Computed values

GGA-PBEsol run on InGaAl3N5 (R3m), +3% biaxial strain in the (0001) plane finished: strain-induced change in total energy = 24.56 meV atom⁻¹, average in-plane stress (tensile positive) = 10.91 GPa
r2SCAN meta-GGA run on Cs1 K1 Se1 (#131) finished: Debye temperature Θ_D from the average sound velocity = 113.6 K
r2SCAN meta-GGA run on Bi1 Ni1 Pd1 (#189) finished: mean atomic volume = 17.7 Å3/atom
r2SCAN meta-GGA run on Ag3 Mg1 Sr2 (#69) finished: density of states at the Fermi energy = 0.53 per eV per atom
r2SCAN meta-GGA run on Ni1 Pb1 Sc1 (#189) finished: average Bader volume per Sc atom = 11.8 Å^3, average Bader volume per Ni atom = 18.3 Å^3, average Bader volume per Pb atom = 25.4 Å^3
r2SCAN meta-GGA run on B1 Ba1 O5 P1 (#152), (21-30) face, outermost layer O, subsurface half a plane of O, BaP (out of Ba2BP2O2), O (out of 3 O), O (out of BO2), O, half a plane of O, BaBP (out of Ba2BP2O2), BO2, O, 3 O, O, BO (out of BO2) and BaP, from the bulk band edges finished: VBM depth below vacuum = 7.01 eV
r2SCAN meta-GGA run on LaFeSn3 (I4mm) finished: N(E_F) with SOC = 0.46 per eV per atom
r2SCAN+rVV10 run on Al2 O4 Sr1 (#62), P = 10 GPa finished: mean atomic volume = 9.6 Å3/atom [experimental value: Al2 O4 Sr1 (P21) at ambient pressure: volume = 13.71 Å³/atom (diffraction)]
r2SCAN meta-GGA run on AgAu5Al4 (Immm) finished: main component V_zz of the EFG tensor at Ag = 1.00 ×10²¹ V/m²
r2SCAN+rVV10 run on C6H16I2N2Pd (#15) finished: convex hull distance ΔE_hull = 138 meV atom⁻¹, E_coh per atom = 3.90 eV per atom, crystallographic density D_x = 2.75 g/cm³, ΔH_f (incl. SOC) = -0.177 eV per atom
r2SCAN meta-GGA run on Ca1 P1 (#189) finished: frequency ω of the strongest infrared-active mode = 260 cm⁻¹, integrated intensity of the strongest infrared absorption band = 279 km/mol, infrared intensity sum = 728 km/mol, ω_LO,max = 332 cm⁻¹
r2SCAN+D3(BJ) run on In4SeS3 (Cm), +0.5% biaxial strain in the (100) plane finished: maximum distance from S to its first-shell neighbors = 2.538 Å, strain along the (100) plane normal = -0.379 %
GGA-PBEsol run on In1 Rh2 Zn1 (#225), lattice fixed to that of LiRh2In finished: lowest ω_opt(Γ) (< 0 if imaginary) = 175.7 cm⁻¹
GGA-PBEsol run on CsCl-type CoFe, uniaxially strained by -0.8% along [001] finished: mean atomic volume = 10.9 Å3/atom [experimental value: unstrained CoFe (Pm-3m): volume = 11.66 Å³/atom (diffraction)]
r2SCAN+rVV10 run on Br6 Tl3 Zr1 (#14) finished: main component V_zz of the EFG tensor at Zr = 9.96 ×10²¹ V/m², asymmetry parameter of the electric field gradient at Zr = 0.35, Zr quadrupolar coupling constant C_Q (absolute value) = 42.4 MHz, highest-frequency Zr NQR line = 12.4 MHz
r2SCAN meta-GGA run on SrGa2O4 (P21) finished: elastic stiffness constant C44 = 44.1 GPa, elastic stiffness constant C55 = 49.0 GPa, elastic stiffness constant C66 = 34.9 GPa, elastic stiffness constant C15 = 8.0 GPa, elastic stiffness constant C25 = -3.3 GPa, elastic stiffness constant C35 = 1.7 GPa
r2SCAN+rVV10 run on Cl6 Li1 Ti1 Tl2 (#148), (10-10) face, 4.0 Å slab finished: highest spin magnetic moment among all atomic sites = 0.832 μB
r2SCAN meta-GGA run on F2 O1 Pd2 (#141) finished: n(Pd 4d) per atom summed over filled states = 8.5, occupied Pd 4d band center relative to the valence band maximum = -1.60 eV, n(O 2p) per atom summed over filled states = 4.8, occupied O 2p band center relative to the valence band maximum = -5.21 eV, n(F 2p) per atom summed over filled states = 5.6, occupied F 2p band center relative to the valence band maximum = -4.52 eV
rVV10 run on Hf3S4Se2 (Cm) finished: mean atomic volume = 23.8 Å3/atom
r2SCAN+rVV10 run on NaOH·4H2O (#19) finished: convex hull distance ΔE_hull = 3 meV atom⁻¹, E_coh per atom = 3.59 eV per atom, crystallographic density D_x = 1.55 g/cm³
r2SCAN+SOC run on xenotime-type ScAsO4, conduction electrons finished: (PF/τ)_max (300 K) = 6.2 ×10¹⁰ W/(m K² s), (PF/τ)_max (600 K) = 20 ×10¹⁰ W/(m K² s), (PF/τ)_max (900 K) = 36 ×10¹⁰ W/(m K² s)
r2SCAN meta-GGA run on Al1 Ti2 V2 (#12) finished: main component V_zz of the EFG tensor at Ti = 1.90 ×10²¹ V/m², asymmetry parameter of the electric field gradient at Ti = 0.46, Ti quadrupolar coupling constant C_Q (absolute value) = 11.3 MHz, highest-frequency Ti NQR line = 2.38 MHz, main component V_zz of the EFG tensor at V = 2.50 ×10²¹ V/m², asymmetry parameter of the electric field gradient at V = 0.03
r2SCAN meta-GGA run on Nb14 Pd1 W1 (#65) finished: bare plasma frequency ω_pl = 5.58 eV, rms band velocity at the Fermi level = 4.76 ×10⁵ m/s, λ × ρ_0 = 7.98 ×10⁻¹⁶ Ω m², minimum plasma frequency = 4.98 eV, plasma frequency along the direction where it is highest = 6.53 eV, ρλ along the most favorable axis = 5.82 ×10⁻¹⁶ Ω m²
r2SCAN meta-GGA run on RbKReF6 (P-31c) finished: convex hull distance ΔE_hull = 45 meV atom⁻¹, E_coh per atom = 4.34 eV per atom, crystallographic density D_x = 4.41 g/cm³, ΔH_f (incl. SOC) = -2.727 eV per atom